First-principles data

r2SCAN meta-GGA predicts that CaIr2Zn5 in Immm has an energy above hull of 108 meV/atom, a cohesive energy of 3.23 eV/atom, a states at Fermi level of 0.33 per eV per atom, an unenhanced Sommerfeld coefficient of 6.24 mJ/(mol K²), a density of 8.67 g/cm³ and a formation energy with spin-orbit coupling of -0.255 eV/atom. GGA-PBEsol predicts that SrSe in P63/mmc has an entropy at 298.15 K of 82.98 J/(mol K). r2SCAN meta-GGA gives ScMgZr2C in P4/mmm an energy above hull of 61 meV/atom, a cohesive energy of 5.35 eV/atom, a states at Fermi level of 0.46 per eV per atom, an unenhanced Sommerfeld coefficient of 5.45 mJ/(mol K²) and a density of 4.51 g/cm³. PBEsol+DMFT gives Mn2InN in P63/mmc (remark: not the ground state) an electronic heat capacity coefficient γ of 18.200 mJ/(mol K²). r2SCAN meta-GGA predicts that 1:2 ordered perovskite Ba3MgNb2O9 has a vibrational entropy (50 K) of 24 J/(mol K), a vibrational entropy (100 K) of 90 J/(mol K), a vibrational entropy (200 K) of 228 J/(mol K), a vibrational entropy (298 K) of 339 J/(mol K), a vibrational entropy (600 K) of 570 J/(mol K) and a vibrational entropy (1000 K) of 754 J/(mol K). r2SCAN meta-GGA gives Sc3Zn in P63/mmc an energy above hull of 85 meV/atom, a cohesive energy of 3.53 eV/atom, a states at Fermi level of 0.78 per eV per atom, an unenhanced Sommerfeld coefficient of 7.32 mJ/(mol K²) and a density of 3.91 g/cm³. r2SCAN+rVV10 gives Ag2GaGeTe4 in I-4 an energy above hull of 75 meV/atom, a cohesive energy of 3.04 eV/atom, a states at Fermi level of 0.64 per eV per atom, an unenhanced Sommerfeld coefficient of 12.00 mJ/(mol K²), a density of 5.77 g/cm³ and a formation energy with spin-orbit coupling of -0.103 eV/atom. r2SCAN meta-GGA predicts that In3Ga4Ge2 in P-62m has an energy above hull of 128 meV/atom, a cohesive energy of 2.80 eV/atom, a states at Fermi level of 0.32 per eV per atom, an unenhanced Sommerfeld coefficient of 6.75 mJ/(mol K²) and a density of 6.67 g/cm³. r2SCAN meta-GGA predicts that CrMn2B6 in Immm has an energy above hull of 131 meV/atom, a cohesive energy of 5.46 eV/atom, a states at Fermi level of 0.11 per eV per atom, an unenhanced Sommerfeld coefficient of 2.25 mJ/(mol K²) and a density of 5.70 g/cm³. r2SCAN+U gives MnZrSnO6 in P42nm an isochoric heat capacity (50 K) of 17.1 J/(mol K), an isochoric heat capacity (100 K) of 57.6 J/(mol K), an isochoric heat capacity (200 K) of 126.9 J/(mol K), an isochoric heat capacity (298 K) of 166.5 J/(mol K), an isochoric heat capacity (600 K) of 206.1 J/(mol K) and an isochoric heat capacity (1000 K) of 217.8 J/(mol K). In the lab, HfO2 (phase not stated) shows a heat capacity of 60.25 J/(mol K) (298.15 K). r2SCAN, quasi-harmonic to first order, at constant pressure, with the electrons' part, if any gives OI-HfO2 a heat capacity at constant pressure at 300 K by r2SCAN of 57.3 J/(mol K). r2SCAN meta-GGA gives CrAlB4 in Immm an energy above hull of 31 meV/atom, a cohesive energy of 5.50 eV/atom, a states at Fermi level of 0.14 per eV per atom, an unenhanced Sommerfeld coefficient of 2.04 mJ/(mol K²) and a density of 4.18 g/cm³. r2SCAN+rVV10 predicts that CoInSn2Te in P4/mmm has an energy above hull of 113 meV/atom, a cohesive energy of 3.48 eV/atom, a states at Fermi level of 0.12 per eV per atom, an unenhanced Sommerfeld coefficient of 1.45 mJ/(mol K²), a density of 7.38 g/cm³ and a formation energy with spin-orbit coupling of -0.059 eV/atom. r2SCAN meta-GGA predicts that Ti2WNi in P4/mmm has an energy above hull of 53 meV/atom, a cohesive energy of 5.68 eV/atom, a states at Fermi level of 0.82 per eV per atom, an unenhanced Sommerfeld coefficient of 7.72 mJ/(mol K²), a density of 9.56 g/cm³ and a formation energy with spin-orbit coupling of -0.173 eV/atom. r2SCAN meta-GGA predicts that Ba8CaAu4 in C2/m has an energy above hull of 41 meV/atom, a cohesive energy of 2.96 eV/atom, a states at Fermi level of 0.85 per eV per atom, an unenhanced Sommerfeld coefficient of 26.1 mJ/(mol K²), a density of 5.01 g/cm³ and a formation energy with spin-orbit coupling of -0.490 eV/atom. r2SCAN meta-GGA predicts that ThCoSi3 in I4mm has an energy above hull of 0.0 meV/atom, a cohesive energy of 5.57 eV/atom, a states at Fermi level of 0.31 per eV per atom, an unenhanced Sommerfeld coefficient of 3.60 mJ/(mol K²), a density of 7.63 g/cm³ and a formation energy with spin-orbit coupling of -0.634 eV/atom. r2SCAN+rVV10 predicts that Mg2ZnTe3 in Cc has an isochoric heat capacity (50 K) of 58.8 J/(mol K), an isochoric heat capacity (100 K) of 101.4 J/(mol K), an isochoric heat capacity (200 K) of 133.2 J/(mol K), an isochoric heat capacity (298 K) of 141.6 J/(mol K), an isochoric heat capacity (600 K) of 147.6 J/(mol K) and an isochoric heat capacity (1000 K) of 148.8 J/(mol K). r2SCAN+rVV10, harmonic, at constant volume predicts that Al2CS in P-3m1 has a harmonic heat capacity at 298 K by r2SCAN of 72.0 J/(mol K). r2SCAN meta-GGA predicts that CoAl2 in Fd-3m has an energy above hull of 45 meV/atom, a cohesive energy of 4.36 eV/atom, a states at Fermi level of 0.50 per eV per atom, an unenhanced Sommerfeld coefficient of 3.57 mJ/(mol K²) and a density of 4.79 g/cm³. r2SCAN meta-GGA predicts that Heusler ErAu2In has a vibrational entropy (50 K) of 49.2 J/(mol K), a vibrational entropy (100 K) of 103.2 J/(mol K), a vibrational entropy (200 K) of 167.6 J/(mol K), a vibrational entropy (298 K) of 206.8 J/(mol K), a vibrational entropy (600 K) of 276.0 J/(mol K) and a vibrational entropy (1000 K) of 326.8 J/(mol K). As measured, NiSi (Pnma) has a Sommerfeld coefficient of 1.73 mJ/(mol K²). PBEsol+DMFT at 600 K with a fixed double counting predicts that MnP-type NiSi in Pnma has a magnetic ions' share of the states at the poorer edge of the gap by DMFT, taken as 0 if there is no gap or a wide band sets it of 0.00 % and an electronic heat capacity coefficient by DMFT of 1.2 mJ/(mol K²). r2SCAN+rVV10 gives glassy WO3 (remark: a learned potential made the glass; the cells have voids) a vibrational entropy at 300 K of 2.60 k_B per atom and a zero-point energy of 75.7 meV/atom. PBEsol+DMFT predicts that WRuAl2 in Ama2 (in the WRuIr2 lattice) has an electronic heat capacity coefficient γ of 6.988 mJ/(mol K²). r2SCAN meta-GGA gives AgPtF6 in P-1 a vibrational entropy (50 K) of 28.0 J/(mol K), a vibrational entropy (100 K) of 73.6 J/(mol K), a vibrational entropy (200 K) of 153.6 J/(mol K), a vibrational entropy (298 K) of 215.2 J/(mol K), a vibrational entropy (600 K) of 340.8 J/(mol K) and a vibrational entropy (1000 K) of 439.2 J/(mol K). r2SCAN meta-GGA gives LaVSi3 in P63/mmc an energy above hull of 29 meV/atom, a cohesive energy of 5.14 eV/atom, a states at Fermi level of 0.15 per eV per atom, an unenhanced Sommerfeld coefficient of 1.75 mJ/(mol K²) and a density of 4.97 g/cm³. r2SCAN+rVV10 gives Y4SbTeSe2 in P2/m an energy above hull of 23 meV/atom, a cohesive energy of 5.28 eV/atom, a states at Fermi level of 0.40 per eV per atom, an unenhanced Sommerfeld coefficient of 7.60 mJ/(mol K²), a density of 6.01 g/cm³ and a formation energy with spin-orbit coupling of -1.768 eV/atom. r2SCAN meta-GGA gives CuGa4 in Cmmm an energy above hull of 65 meV/atom, a cohesive energy of 3.05 eV/atom, a states at Fermi level of 0.33 per eV per atom, an unenhanced Sommerfeld coefficient of 3.85 mJ/(mol K²) and a density of 6.67 g/cm³. r2SCAN meta-GGA gives Sc4Co7Ge6 in Im-3m an energy above hull of 0.0 meV/atom, a cohesive energy of 4.80 eV/atom, a states at Fermi level of 0.30 per eV per atom, an unenhanced Sommerfeld coefficient of 12.1 mJ/(mol K²) and a density of 7.18 g/cm³. r2SCAN, harmonic, at constant volume predicts that Sc8Ti9RhB36 in R-3m has a harmonic heat capacity at 298 K by r2SCAN of 821 J/(mol K). r2SCAN+rVV10 predicts that ordered ZnTe0.75Se0.25 in P-43m has an isochoric heat capacity (50 K) of 19.6 J/(mol K), an isochoric heat capacity (100 K) of 36.0 J/(mol K), an isochoric heat capacity (200 K) of 45.6 J/(mol K), an isochoric heat capacity (298 K) of 47.8 J/(mol K), an isochoric heat capacity (600 K) of 49.4 J/(mol K) and an isochoric heat capacity (1000 K) of 49.8 J/(mol K). r2SCAN meta-GGA gives Ti12PdZn3 in P4/mmm an energy above hull of 58 meV/atom, a cohesive energy of 4.18 eV/atom, a states at Fermi level of 0.92 per eV per atom, an unenhanced Sommerfeld coefficient of 34.7 mJ/(mol K²) and a density of 5.61 g/cm³. r2SCAN meta-GGA gives Sr2Pt3Ge5 in Ibam an energy above hull of 2 meV/atom, a cohesive energy of 4.76 eV/atom, a states at Fermi level of 0.33 per eV per atom, an unenhanced Sommerfeld coefficient of 7.8 mJ/(mol K²), a density of 9.42 g/cm³ and a formation energy with spin-orbit coupling of -0.742 eV/atom.